With DFT (r2SCAN), we obtain for Pd$_{6}$MoTi (No. 25) an energy above the ground-state hull of 43 meV per atom, a cohesion energy of 4.70 eV/atom, a total density of states (TDOS) at E$_{F}$ of 0.67 per eV per atom, a bare linear specific-heat coefficient γ$_{b}$ of 12.72 mJ/(mol K²) and a D$_{calc}$ of 10.96 g cm⁻³.
Calculations on uranium beryllide (UBe13) (No. 226) with DFT (r2SCAN) yield an energy above the ground-state hull of 0.0 meV per atom, a cohesion energy of 4.04 eV/atom, a total density of states (TDOS) at E$_{F}$ of 0.22 per eV per atom, a bare linear specific-heat coefficient γ$_{b}$ of 7.1 mJ/(mol K²), a D$_{calc}$ of 4.41 g cm⁻³ and a heat of formation with spin-orbit effects included of -0.125 eV/atom. In experiments on it, the Sommerfeld coefficient is 1100 mJ/(mol K²) (extrapolated to 0 K), the density is 4.37 g/cm³ and the formation enthalpy is -165 kJ/mol (at 298 K, by solution calorimetry).
With DFT (r2SCAN), we obtain for LaNiPt2Al4 (R-3m) an energy above the ground-state hull of 107 meV per atom, a cohesion energy of 5.20 eV/atom, a total density of states (TDOS) at E$_{F}$ of 0.56 per eV per atom, a bare linear specific-heat coefficient γ$_{b}$ of 10.56 mJ/(mol K²), a D$_{calc}$ of 8.25 g cm⁻³ and a heat of formation with spin-orbit effects included of -0.897 eV/atom.
Calculations on Zn$_{4}$Pt$_{4}$Ca$_{3}$ (No. 71) with DFT (r2SCAN) yield an energy above the ground-state hull of 35 meV per atom, a cohesion energy of 3.97 eV/atom, a total density of states (TDOS) at E$_{F}$ of 0.37 per eV per atom, a bare linear specific-heat coefficient γ$_{b}$ of 9.7 mJ/(mol K²), a D$_{calc}$ of 9.24 g cm⁻³ and a heat of formation with spin-orbit effects included of -0.765 eV/atom.
With DFT (r2SCAN), we obtain for La4Rh3 (I-43d) an energy above the ground-state hull of 0.0 meV per atom, a cohesion energy of 5.31 eV/atom, a total density of states (TDOS) at E$_{F}$ of 0.73 per eV per atom, a bare linear specific-heat coefficient γ$_{b}$ of 12.04 mJ/(mol K²) and a D$_{calc}$ of 7.90 g cm⁻³.
With DFT (r2SCAN), we obtain for PtCrTi$_{2}$N (No. 123) an energy above the ground-state hull of 61 meV per atom, a cohesion energy of 5.78 eV/atom, a total density of states (TDOS) at E$_{F}$ of 0.52 per eV per atom, a bare linear specific-heat coefficient γ$_{b}$ of 6.10 mJ/(mol K²), a D$_{calc}$ of 9.05 g cm⁻³ and a heat of formation with spin-orbit effects included of -1.118 eV/atom.
Calculations on Pd$_{3}$IrY$_{2}$Ge$_{4}$ (No. 99) with DFT (r2SCAN) yield an energy above the ground-state hull of 29 meV per atom, a cohesion energy of 5.13 eV/atom, a total density of states (TDOS) at E$_{F}$ of 0.48 per eV per atom, a bare linear specific-heat coefficient γ$_{b}$ of 11.3 mJ/(mol K²), a D$_{calc}$ of 8.94 g cm⁻³ and a heat of formation with spin-orbit effects included of -0.808 eV/atom.
Calculations on Rh$_{2}$NaK$_{3}$O$_{6}$ (No. 12) with DFT (r2SCAN) yield an energy above the ground-state hull of 3 meV per atom, a cohesion energy of 3.95 eV/atom, a total density of states (TDOS) at E$_{F}$ of 0.06 per eV per atom, a bare linear specific-heat coefficient γ$_{b}$ of 1.6 mJ/(mol K²) and a D$_{calc}$ of 4.70 g cm⁻³.
Calculations on InPd$_{2}$RhSc$_{4}$ (No. 166) with DFT (r2SCAN) yield an energy above the ground-state hull of 41 meV per atom, a cohesion energy of 4.85 eV/atom, a total density of states (TDOS) at E$_{F}$ of 0.42 per eV per atom, a bare linear specific-heat coefficient γ$_{b}$ of 7.92 mJ/(mol K²) and a D$_{calc}$ of 6.79 g cm⁻³.
With DFT (r2SCAN), we obtain for Os$_{6}$Ba$_{4}$O$_{18}$Cl (No. 197) an energy above the ground-state hull of 0.0 meV per atom, a cohesion energy of 5.62 eV/atom, a total density of states (TDOS) at E$_{F}$ of 0.20 per eV per atom, a bare linear specific-heat coefficient γ$_{b}$ of 13.3 mJ/(mol K²), a D$_{calc}$ of 8.06 g cm⁻³ and a heat of formation with spin-orbit effects included of -1.859 eV/atom.
Calculations on Zr$_{3}$ScN$_{4}$ (No. 221) with DFT (r2SCAN) yield an energy above the ground-state hull of 5 meV per atom, a cohesion energy of 7.06 eV/atom, a total density of states (TDOS) at E$_{F}$ of 0.28 per eV per atom, a bare linear specific-heat coefficient γ$_{b}$ of 5.28 mJ/(mol K²) and a D$_{calc}$ of 6.55 g cm⁻³.
With DFT (r2SCAN), we obtain for SnMn$_{2}$Sc$_{6}$ (No. 71) an energy above the ground-state hull of 57 meV per atom, a cohesion energy of 3.98 eV/atom, a total density of states (TDOS) at E$_{F}$ of 0.89 per eV per atom, a bare linear specific-heat coefficient γ$_{b}$ of 18.81 mJ/(mol K²), a D$_{calc}$ of 4.21 g cm⁻³ and a heat of formation with spin-orbit effects included of -0.215 eV/atom.
With DFT (r2SCAN), we obtain for Sr4MgNb3O12 (Im-3m) an energy above the ground-state hull of 37 meV per atom, a cohesion energy of 6.26 eV/atom, a total density of states (TDOS) at E$_{F}$ of 0.27 per eV per atom, a bare linear specific-heat coefficient γ$_{b}$ of 12.8 mJ/(mol K²) and a D$_{calc}$ of 5.42 g cm⁻³.
Calculations on InNi$_{16}$La$_{2}$ (No. 160) with DFT (r2SCAN) yield an energy above the ground-state hull of 41 meV per atom, a cohesion energy of 4.59 eV/atom, a total density of states (TDOS) at E$_{F}$ of 1.01 per eV per atom, a bare linear specific-heat coefficient γ$_{b}$ of 45.4 mJ/(mol K²) and a D$_{calc}$ of 8.85 g cm⁻³.
With r²SCAN+rVV10, we obtain for Tl₃Pb₂CeTe₆ (No. 12) an energy above the ground-state hull of 57 meV per atom, a cohesion energy of 3.35 eV/atom, a total density of states (TDOS) at E$_{F}$ of 0.61 per eV per atom, a bare linear specific-heat coefficient γ$_{b}$ of 17.4 mJ/(mol K²), a D$_{calc}$ of 7.72 g cm⁻³ and a heat of formation with spin-orbit effects included of -0.575 eV/atom.
Calculations on Hf$_{4}$BaTe$_{8}$ (No. 166) with r²SCAN+rVV10 yield an energy above the ground-state hull of 39 meV per atom, a cohesion energy of 4.86 eV/atom, a total density of states (TDOS) at E$_{F}$ of 0.33 per eV per atom, a bare linear specific-heat coefficient γ$_{b}$ of 10.1 mJ/(mol K²), a D$_{calc}$ of 6.76 g cm⁻³ and a heat of formation with spin-orbit effects included of -1.085 eV/atom.